alpha-MnSO4: theory against experiment

Volume
- calculated, RPBE: 13.33 Å³/atom
- calculated, PBE: 12.6 Å³/atom
- calculated, PBE0: 12.3 Å³/atom
- calculated, PET-OMATPES (a learned potential that was trained on r2SCAN), at its own relaxed structure and not DFT's: 11.94 Å³/atom
- calculated, r2SCAN0: 11.96 Å³/atom
- calculated, LAK: 12.18 Å³/atom
- calculated, LDA: 11.37 Å³/atom
- calculated, HSE06: 12.32 Å³/atom
- calculated, vdW-DF2: 12.82 Å³/atom
- calculated, PET-OMat-S+D3(BJ) (machine-learned potential): 12.17 Å³/atom
- calculated, SCAN: 11.94 Å³/atom
- calculated, PBEsol: 11.98 Å³/atom
- calculated, AM05: 12.23 Å³/atom
- calculated, r2SCAN: 12.05 Å³/atom
- lab: 12.09 Å³/atom (diffraction)

Heat capacity at 300 K
- calculated, r2SCAN+U, quasi-harmonic to first order, at constant pressure: 100.2 J/(K mol MnSO4)
- lab: 100.5 J/(mol K) (heat capacity, 298.15 K, evaluated compilation)
- lab: 100.2 J/(mol K) (heat capacity, 298 K)

Density
- calculated, PBE: 3.327 g/cm³
- calculated, r2SCAN+U+rVV10: 3.51 g/cm³
- calculated, r2SCAN+rVV10: 3.54 g/cm³
- calculated, r2SCAN+U: 3.44 g/cm³
- calculated, PBEsol: 3.491 g/cm³
- calculated, r2SCAN: 3.48 g/cm³
- lab: 3.47 g/cm³ (α, X-ray density, from lattice constants)
- lab: 3.46 g/cm³ (α, X-ray density, from lattice constants)

Formation energy
- calculated, rev-vdW-DF2: -1.488 eV/atom
- calculated, PBE0: -1.729 eV/atom
- calculated, r2SCAN+rVV10: -1.77 eV/atom
- calculated, HSEsol: -1.808 eV/atom
- calculated, PBEsol: -1.459 eV/atom
- calculated, optB88-vdW: -1.532 eV/atom
- calculated, LDA: -1.621 eV/atom
- calculated, LAK: -1.811 eV/atom
- calculated, optB86b-vdW: -1.507 eV/atom
- calculated, PBE+U: -2.045 eV/atom
- calculated, RPBE: -1.294 eV/atom
- calculated, PBE: -1.426 eV/atom
- calculated, HSE06: -1.722 eV/atom
- calculated, BEEF-vdW, with its ensemble's spread: -1.471 eV/atom
- lab: -254.18 kcal/mol, or -1.8371 eV/atom (formation enthalpy, 298 K, calorimetry)
- lab: -1065.2 kJ/mol, or -1.84 eV/atom (formation enthalpy, orthorhombic)

Curie-Weiss temperature
- calculated, r2SCAN+U: -24 K
- lab: -24 K (anhydrous, Curie-Weiss fit to susceptibility)